Computed values

clinoenstatite (magnesium metasilicate) in P21/c, under uniaxial strain of +3.6% in the [100] direction, other dimensions fixed
functional: DFT-PBEsol
calculated smallest direct gap: 4.421 eV
measured: unstrained MgSiO3 (enstatite, Pbca): band gap 8.8 eV (300 K, normal-incidence specular reflectance)

SnNaAs in P63mc
functional: HSE06@PBE
calculated smallest direct gap: 1.057 eV
measured: smallest direct gap 0.76 eV (powder, diffuse reflectance)

lithium hydride in Fm-3m, at p = 5 GPa
functional: GW (G0W0 from LDA)
calculated smallest direct gap: 4.504 eV

YGaIn2N4 in Pm
functional: DFT (LDA)
calculated smallest direct gap: 0.721 eV

cristobalite-type germania in P41212, (001) biaxial strain, ε = +2.4%
functional: HSE06@PBE
calculated smallest direct gap: 5.270 eV
measured: unstrained GeO2 (rutile, P42/mnm): band gap 4.68 eV (10 K, optical absorption)

wurtzite aluminum nitride in P63mc, +2% axial strain in the [11-20] direction
functional: hybrid DFT (HSE06)
calculated smallest direct gap: 5.385 eV
measured: unstrained AlN (adamantine, P63mc): band gap 6.2 eV (300 K)

RbO3Cl in R3m
functional: B3LYP
calculated smallest direct gap: 7.307 eV

siderite (ferrous carbonate), non-spin-polarized
functional: DFT-PBEsol
calculated smallest direct gap: 0.764 eV

beryllium carbide in Fm-3m, (001) biaxial strain, ε = +3%
functional: DFT (LDA)
calculated smallest direct gap: 3.500 eV

CsCl-type rubidium bromide
functional: GW (G0W0 from PBE)
calculated smallest direct gap: 6.477 eV
measured: RbBr (rocksalt, Fm-3m): band gap 7.4 eV

Al2InPAs2 in I-4m2, (001) biaxial strain, ε = +0.75%
functional: B3LYP
calculated smallest direct gap: 2.450 eV

zinc-blende AlAs in F-43m, -3% uniaxial strain along [111]
functional: GW (G0W0 from PBE)
calculated smallest direct gap: 2.572 eV
measured: unstrained AlAs (zincblende, F-43m): smallest direct gap 3.0 eV

ordered CuCl0.5Br0.5 in R-3m
functional: revPBE
calculated smallest direct gap: 0.381 eV

zinc-blende gallium(III) arsenide in F-43m, -1% axial strain in the [110] direction
functional: PBE0@PBE
calculated smallest direct gap: 1.907 eV
measured: unstrained GaAs (cubic, F-43m): band gap 1.42 eV (direct)

marcasite iron(II) disulfide, +3% axial strain in the [001] direction
functional: hybrid DFT (HSE06)
calculated smallest direct gap: 2.558 eV

beryllium telluride in F-43m, (001) biaxial strain, ε = +2.25%
functional: HSE06@PBE
calculated smallest direct gap: 4.283 eV
measured: unstrained BeTe (F-43m): smallest direct gap 4.2 eV

yttrium orthoaluminate in R-3c
functional: GW (G0W0 from PBEsol)
calculated smallest direct gap: 7.280 eV

carbon in Fd-3m, (001) biaxial strain, ε = -0.5%
functional: HSE06+D4
calculated smallest direct gap: 6.928 eV
measured: unstrained C (Fd-3m): smallest direct gap 7.3 eV (ultraviolet reflectance with Kramers-Kronig analysis)

ordered In0.5Al0.5P in P-4m2, (100) biaxial strain, ε = +2.4%
functional: B3PW91
calculated smallest direct gap: 2.509 eV
measured: In0.5Al0.5P (zincblende random alloy, F-43m): smallest direct gap 2.6 eV (film, low-temperature optical absorption)

ordered ZnS0.5Se0.5 in P3m1
functional: HSE06@PBE
calculated smallest direct gap: 2.302 eV

CsBr2F in P4/mmm, under biaxial strain of +3% in the (001) plane, other dimensions fixed
functional: DFT (LDA)
calculated smallest direct gap: 1.729 eV

GaBAs2 in R3m, (0001) biaxial strain, ε = -2.25%
functional: PBE+D4
remark: doubtful: the gap is so narrow that the bands may be crossed or inverted
calculated smallest direct gap: 0.471 eV

CdCN2 in R-3m, at 5 GPa
functional: HSE06@PBE
calculated smallest direct gap: 3.754 eV

CuAu-ordered In0.5Ga0.5P in P-4m2
functional: TASK
calculated smallest direct gap: 2.135 eV
measured: In0.5Ga0.5P (alloy, F-43m): band gap 1.9 eV (295 K)

O3-LCO
functional: hybrid DFT (HSE06)
calculated smallest direct gap: 4.346 eV

LiRbSe in P4/nmm
functional: DFT (r2SCAN)
calculated smallest direct gap: 3.145 eV

wurtzite ZnS in P63mc, at 2.5 GPa
functional: DFT-PBEsol
calculated smallest direct gap: 2.287 eV
measured: ZnS (2H, P63mc) at ambient pressure: band gap 3.91 eV (2 K, gap at Gamma)

B1 barium sulphide, (001) biaxial strain, ε = +1%
functional: PBE+D3(BJ)+SOC
calculated smallest direct gap: 2.228 eV
measured: unstrained BaS (NaCl structure, Fm-3m): smallest direct gap 3.94 eV (2 K, at X)

AlGa3B2N6 in Amm2, at p = 2 GPa
functional: rev-vdW-DF2
calculated smallest direct gap: 2.085 eV

AgGaTe2 in I-42d
functional: HSE06@PBE
calculated smallest direct gap: 1.111 eV
measured: band gap 1.15 eV

tetragonal zirconium dioxide(100) surface, 5.4 Å thick layer
functional: optB88-vdW
calculated smallest direct gap: 2.515 eV
measured: ZrO2 (tetragonal, P42/nmc): smallest direct gap 5.87 eV (film, nanostructure, 5 nm layers in Al2O3 nanolaminate, Al2O3 absorption subtracted, optical transmission and reflection)

AlGaIn3As5(11-20) surface in R3m, 4.2 Å thick layer
functional: DFT-PBE
calculated smallest direct gap: 1.899 eV